Formula  Space group  Case  experimental value  Functional  Remark  Result
Ba2CaP2  P21/c  at 300 K  -  r²SCAN+rVV10  -  median mean free path of heat-carrying phonons 18 nm; thermal-conductivity-weighted median phonon group velocity 1.7 km/s; median heat-carrier lifetime 9.8 ps
Mg2CoCuN2  Pmmm  -  -  PET-OMat-S (machine-learned potential)  -  K0 119 GPa
Sc4CO2N  I4/mmm  -  -  r2SCAN meta-GGA  -  ρλ along the worst axis 19.9 ×10⁻¹⁶ Ω m²
C11H13BrN2O2  P2_1  -  -  r²SCAN+rVV10  -  energy separation ΔE to the next valence band 0.00 eV
Fe4Ti5Zn  P4/mmm  -  -  r2SCAN meta-GGA  -  normalized volume derivative of the magnetic moment, (V/M)(dM/dV) 6.14; hydrostatic bulk modulus 151 GPa
Br8In2NaPa  P2/m  -  -  r²SCAN+rVV10  -  number of electrons in occupied 5s states per In atom 1.9; centroid of the occupied In 5s PDOS (E_VBM = 0) -2.60 eV; number of electrons in occupied 5p states per In atom 0.9; number of electrons in occupied 6d states per Pa atom 2.6; number of electrons in occupied 5f states per Pa atom 1.7; centroid of the occupied Pa 5f PDOS (E_VBM = 0) -2.72 eV
SnZn7  Fm-3m  -  -  OFR2  -  average volume per atom 15.8 Å3/atom
MgO3Zn2  Cc  -  -  r2SCAN meta-GGA  -  electron polaron coupling constant α 0.993; electron-polaron binding energy Eb 74 meV; polaron effective mass m*p (electron) 0.33 mₑ; dimensionless Fröhlich hole–phonon coupling constant 2.93; hole polaron binding energy 226 meV; polaron effective mass mp* (holes) 4.0 mₑ
AgCs2F4  Cmce  -  -  BLYP  -  formation enthalpy -2.18 eV per atom
GeS7V2  P1  -  -  r²SCAN+rVV10  -  formation enthalpy -0.71 eV per atom
fcc Co(100)/YMg(100) stack  -  -  -  r²SCAN+rVV10  -  work of separation 2.98 J m⁻²; shortest distance across the interface 2.58 Å; work function difference (film minus the substrate) 1.54 eV
Ag2Cl8NaU  P-1  -  -  r²SCAN+U  -  net magnetization 0.034 T
CuLiNa2O2  P4_2/mnm  -  -  r2SCAN meta-GGA  -  mean Bader effective charge QB of Na 0.84 e; mean Bader effective charge QB of Li 0.88 e; mean Bader effective charge QB of Cu 0.33 e; mean Bader effective charge QB of O -1.45 e
Sc4C2Bi  R-3m  -  -  r2SCAN meta-GGA  -  color coordinate L* 72; color coordinate a* 1; CIE b* 8; colour coordinate C* (CIELAB) 8
SrVSb2  R-3m  -  -  DFT (PBEsol)  -  average volume per atom 26.4 Å3/atom
Mo(111)/CaF2(111) stack  -  -  -  r²SCAN+rVV10  -  shortest distance across the interface 2.29 Å; interface dipole Δ 1.12 eV
Ca4PdSn8  Pmm2  -  -  r2SCAN meta-GGA  -  calculated band gap 0.00 eV
Ti2PdAl3  R-3m  on the lattice of Zr2PdAl3  -  r2SCAN meta-GGA  without LO-TO splitting  ω_max(Γ) 453 1/cm
hexagonal perovskite Ba5O15Ta4  -  As replacing O (site 3 of 3), substituted fraction x = 1/15  undoped Ba5O15Ta4 (P-3m1): band gap = 3.98 eV (powder, UV-vis diffuse reflectance)  DFT-LDA  -  calculated largest spacing between adjacent energy levels near the Fermi level 0.465 eV; calculated electronic gap between occupied and empty levels 0.000 eV
Rh3Si2Sm  P6/mmm  -  -  r2SCAN meta-GGA  metallic, and in good metals electrons carry most of the heat  ratio of bulk modulus to shear modulus 1.74; longitudinal sound velocity 6.13 km/s; shear sound velocity 3.50 km/s; average sound velocity 3.89 km/s; ΘD 459 K; theoretical minimum κL 1.1 W/(m K)
Ba3CaSe4  Cmmm  holes  -  HSE06 + spin-orbit coupling  -  Seebeck coefficient S at T = 900 K and doping concentration 1e+18 cm⁻³ 692 μV K⁻¹; Seebeck coefficient S at T = 900 K and doping concentration 1e+19 cm⁻³ 495 μV K⁻¹; Seebeck coefficient S at T = 900 K and doping concentration 1e+20 cm⁻³ 302 μV K⁻¹; Seebeck coefficient S at T = 900 K and doping concentration 1e+21 cm⁻³ 139 μV K⁻¹
AsBaF6Li  P312  -  -  r2SCAN meta-GGA  -  number of electrons in occupied 5p states per Ba atom 5.9; centroid of the occupied Ba 5p PDOS (E_VBM = 0) -10.81 eV; number of electrons in occupied 4s states per As atom 1.8; centroid of the occupied As 4s PDOS (E_VBM = 0) -7.09 eV; number of electrons in occupied 4p states per As atom 1.2; centroid of the occupied As 4p PDOS (E_VBM = 0) -5.49 eV
wurtzite InSb  -  Sb-site vacancy  -  HSE06 hybrid DFT  -  donor level (0/+1) above Ev 0.37 eV; donor level (0/+1) below Ec 0.00 eV
CdSe2Zn  P3m1  positive charge carriers (holes)  -  HSE06 + spin-orbit coupling  -  peak thermoelectric power factor per relaxation time at 300 K for a thermopower magnitude of 100 μV/K or more 3.8 ×10¹⁰ W/(m K² s)